DFT results

| Formula | Space group | Case | measured | Method | Atomic volume [Å3/atom] |
|---|---|---|---|---|---|
| marcasite-type RuAs2 | Pnnm | - | volume 16.61 Å³/atom (diffraction) | r2SCAN+rVV10 | 16.7 |
| Fe4Co8Ga3Si (iron cobalt gallium silicide) | Pm-3m, no. 221 | - | - | DFT-PBEsol | 11.1 |
| V2TaWGe8 (vanadium tantalum tungsten germanide) | P-1, no. 2 | - | - | r2SCAN+SOC | 15.0 |
| In3GaBP5 | R3m, no. 160 | - | - | DFT-r2SCAN | 21.8 |
| Zr2MoC2 | P-6m2 | - | - | DFT-PBEsol | 14.1 |
| Sc4P3S | Cmmm, no. 65 | ε_biax = -0.8% in the (100) plane | - | SevenNet-0 (machine-learned potential) | 18.4 |
| C6H11NO5 | P1, no. 1 | - | volume 8.15 Å³/atom (150 K, diffraction) | PET-OMAD-S+D3(BJ) (machine-learned potential) | 7.8 |
| intermetallic ZrRh2Cu | Fm-3m, no. 225 | - | - | DFT-r2SCAN | 15.0 |